Computed values

Q: What does GGA-PBEsol give for K2ClBr (R-3m)?
A: The frequency of the lowest Γ-point optical mode (negative values denote imaginary frequencies) is 85.21 1/cm, the one-third of the trace of the high-frequency dielectric tensor is 2.508, the isotropically averaged refractive index n(λ → ∞) is 1.584 and the Δn (ne − no) is -0.003.

Q: What does rVV10 give for P (P2/m, No. 10)?
A: The frequency of the lowest Γ-point optical mode (negative values denote imaginary frequencies) is 146.2 1/cm.

Task: estimate the PET-OMAD-S (machine-learned potential) result for Zr4SiC2P (P-6m2, No. 187).
Answer: frequency of the lowest Γ-point optical mode (negative values denote imaginary frequencies) 100.5 1/cm

When unstrained LuTaO4 (M'-type fergusonite, P2/a, P2/c) is measured, the electronic permittivity is 4.18 (ceramic, 300 K, infrared reflectivity fit).
Task: estimate the GGA-PBEsol result for M'-LuTaO4 (P2/c) (-1.2% biaxial strain in the (100) plane).
Answer: frequency of the lowest Γ-point optical mode (negative values denote imaginary frequencies) 104.9 1/cm, one-third of the trace of the high-frequency dielectric tensor 4.849 and isotropically averaged refractive index n(λ → ∞) 2.202